Simulation summary

Formula; Space group; System; Method; Result; experimental value
AuCu5Sn4Bi2; Cm; -; PET-OMAD-S (machine-learned potential); lowest zone-centre optic mode frequency (negative when imaginary) 35.73 cm⁻¹; -
LiBC; No. 194; at 3 GPa; DFT-PBEsol; "lowest zone-centre optic mode frequency (negative when imaginary) 187.3 cm⁻¹; directionally averaged lattice thermal conductivity κL at 300 K 94.20 W/(m·K); κph(300 K) perpendicular to the c axis 128.5 W/(m·K); orientation-averaged phonon thermal conductivity at 300 K for isotopically pure material 107.1 W/(m·K)"; -
Ti2RuCu; P4/mmm; -; DFT-r2SCAN; lowest zone-centre optic mode frequency (negative when imaginary) 143.6 cm⁻¹; -
Ti; P6/mmm; at 4 GPa; DFT-r2SCAN; "lowest zone-centre optic mode frequency (negative when imaginary) 157.1 cm⁻¹; phonon-induced electrical resistivity parallel to the basal plane at 300 K 53.61 μΩ·cm; phonon contribution to the c-axis resistivity at 300 K 51.55 μΩ·cm; electron-phonon coupling strength λ 0.423; mean free path le of conduction electrons at 300 K 3.556 nm"; Ti (P63/mmc) at ambient pressure: resistivity = 45.35 μΩ cm (single crystal, in the basal plane, 273 K), resistivity = 48 μΩ cm (single crystal, along c, 273 K), electron–phonon coupling constant = 0.38 (empirical, from tunnelling, Tc and specific heat)
In; Cmce; -; optB88-vdW; lowest zone-centre optic mode frequency (negative when imaginary) 43.43 cm⁻¹; -
KSnP; No. 186; on the lattice of KSnAs; DFT-PBEsol; lowest zone-centre optic mode frequency (negative when imaginary) 33.05 cm⁻¹; -
In2GaN3; No. 71; -; DFT-PBEsol; lowest zone-centre optic mode frequency (negative when imaginary) -148.2 cm⁻¹; -
hexagonal La2O2S; No. 164; -; DFT-PBEsol; "lowest zone-centre optic mode frequency (negative when imaginary) 105.8 cm⁻¹; directionally averaged lattice thermal conductivity κL at 300 K 11.34 W/(m·K); κph(300 K) perpendicular to the c axis 12.47 W/(m·K); lattice thermal conductivity parallel to c (300 K) 9.084 W/(m·K); orientation-averaged phonon thermal conductivity at 300 K for isotopically pure material 11.36 W/(m·K)"; thermal conductivity = 0.05 W/(cm K) (hexagonal, single crystal)
AlB2-type HfB2; -; at 2.5 GPa; DFT-PBEsol; "lowest zone-centre optic mode frequency (negative when imaginary) 456.8 cm⁻¹; phonon-induced electrical resistivity parallel to the basal plane at 300 K 4.244 μΩ·cm; phonon contribution to the c-axis resistivity at 300 K 5.272 μΩ·cm; electron-phonon coupling strength λ 0.120; mean free path le of conduction electrons at 300 K 50.76 nm"; HfB2 (P6/mmm) at ambient pressure: resistivity = 11 μΩ cm, resistivity = 10 μΩ cm
TiWCo6; P-6m2; -; SevenNet-l3i5 (machine-learned potential); lowest zone-centre optic mode frequency (negative when imaginary) 87.21 cm⁻¹; -
Hf2NbC2N; No. 156; -; DFT-r2SCAN; lowest zone-centre optic mode frequency (negative when imaginary) 102.3 cm⁻¹; -
HfNb3O8; No. 21; -; PET-OMat-S (machine-learned potential); lowest zone-centre optic mode frequency (negative when imaginary) -241.0 cm⁻¹; -
Ti2CAs; No. 166; -; DFT-PBEsol; "lowest zone-centre optic mode frequency (negative when imaginary) 172.6 cm⁻¹; phonon-induced electrical resistivity parallel to the basal plane at 300 K 53.12 μΩ·cm; phonon contribution to the c-axis resistivity at 300 K 151.6 μΩ·cm; electron-phonon coupling strength λ 1.317; mean free path le of conduction electrons at 300 K 1.549 nm"; -
NaZn3; No. 221; -; DFT-PBEsol; lowest zone-centre optic mode frequency (negative when imaginary) 73.27 cm⁻¹; -
antifluorite Mg2Sn; -; at 3 GPa; DFT-PBEsol; lowest zone-centre optic mode frequency (negative when imaginary) 211.7 cm⁻¹; -
hcp Cd; -; -; DFT-PBEsol; "lowest zone-centre optic mode frequency (negative when imaginary) 39.54 cm⁻¹; phonon-induced electrical resistivity parallel to the basal plane at 300 K 7.315 μΩ·cm; phonon contribution to the c-axis resistivity at 300 K 8.978 μΩ·cm; electron-phonon coupling strength λ 0.430; mean free path le of conduction electrons at 300 K 16.30 nm"; resistivity = 6.8 μΩ cm (in the basal plane, 298 K), resistivity = 7.79 μΩ cm (hcp, along c, 298 K), electron–phonon coupling constant = 0.38 (hcp)
L12 ScPt3; -; +4.5% uniaxial strain along [001]; DFT-PBEsol; "lowest zone-centre optic mode frequency (negative when imaginary) 109.3 cm⁻¹; phonon-induced electrical resistivity parallel to the basal plane at 300 K 17.68 μΩ·cm; phonon contribution to the c-axis resistivity at 300 K 17.92 μΩ·cm; electron-phonon coupling strength λ 0.326; mean free path le of conduction electrons at 300 K 8.005 nm"; -
LiAlSi; No. 216; +2% biaxial strain in the (110) plane; MACE-MPA-0 (machine-learned potential); lowest zone-centre optic mode frequency (negative when imaginary) 293.1 cm⁻¹; -
hcp Ru; -; at 1.5 GPa; EAM (force field); lowest zone-centre optic mode frequency (negative when imaginary) 155.7 cm⁻¹; -
RbKSn2O3; No. 166; -; DFT-PBE; lowest zone-centre optic mode frequency (negative when imaginary) -58.45 cm⁻¹; -
BaIr2P2; I4/mmm; -; PET-OMAD-S (machine-learned potential); lowest zone-centre optic mode frequency (negative when imaginary) 81.52 cm⁻¹; -
hcp Ag; No. 194; +1% uniaxial strain along [1-100]; EAM (force field); lowest zone-centre optic mode frequency (negative when imaginary) 77.29 cm⁻¹; -
ZrTi2TaN4; No. 99; -; MACE-MPA-0 (machine-learned potential); lowest zone-centre optic mode frequency (negative when imaginary) 88.55 cm⁻¹; -
B20 FeSi; -; at 6 GPa; DFT-PBEsol; "lowest zone-centre optic mode frequency (negative when imaginary) 218.3 cm⁻¹; directionally averaged lattice thermal conductivity κL at 300 K 27.33 W/(m·K); orientation-averaged phonon thermal conductivity at 300 K for isotopically pure material 28.02 W/(m·K)"; FeSi (P213) at ambient pressure: thermal conductivity = 10.1 W/(m K) (293 K)
ordered HgS0.5Se0.5; No. 8; -; Stillinger-Weber (force field); lowest zone-centre optic mode frequency (negative when imaginary) 41.33 cm⁻¹; -
antiperovskite Sc3InB; -; -; DFT-PBEsol; "lowest zone-centre optic mode frequency (negative when imaginary) 116.6 cm⁻¹; electron-phonon coupling strength λ 0.720; mean free path le of conduction electrons at 300 K 2.196 nm"; -
LaAgAl2; No. 129; -; optB88-vdW; lowest zone-centre optic mode frequency (negative when imaginary) -66.99 cm⁻¹; -
Pt3Ni2; No. 164; -; DFT-PBEsol; lowest zone-centre optic mode frequency (negative when imaginary) 78.03 cm⁻¹; -
TaRhAl2; No. 123; -; PET-OMat-S (machine-learned potential); lowest zone-centre optic mode frequency (negative when imaginary) 82.13 cm⁻¹; -
ordered Ge0.25Si0.75; No. 156; -0.8% biaxial strain in the (0001) plane; DFT-PBEsol; "lowest zone-centre optic mode frequency (negative when imaginary) 79.34 cm⁻¹; directionally averaged lattice thermal conductivity κL at 300 K 57.79 W/(m·K); κph(300 K) perpendicular to the c axis 66.14 W/(m·K); orientation-averaged phonon thermal conductivity at 300 K for isotopically pure material 65.10 W/(m·K)"; Ge0.25Si0.75 (alloy, amorphous): thermal conductivity = 0.76 W/(m K) (film, differential 3-omega), thermal conductivity = 0.76 W/(m K) (298 K, cross-plane, sputtered film)
cubic K3Bi; -; at 1 GPa; DFT-PBEsol; lowest zone-centre optic mode frequency (negative when imaginary) 64.78 cm⁻¹; -
ScAl2N3; No. 119; -; DFT (LDA); "lowest zone-centre optic mode frequency (negative when imaginary) 211.4 cm⁻¹; mean high-frequency relative permittivity 5.461; isotropically averaged refractive index n(λ → ∞) 2.337; ne − no 0.032"; -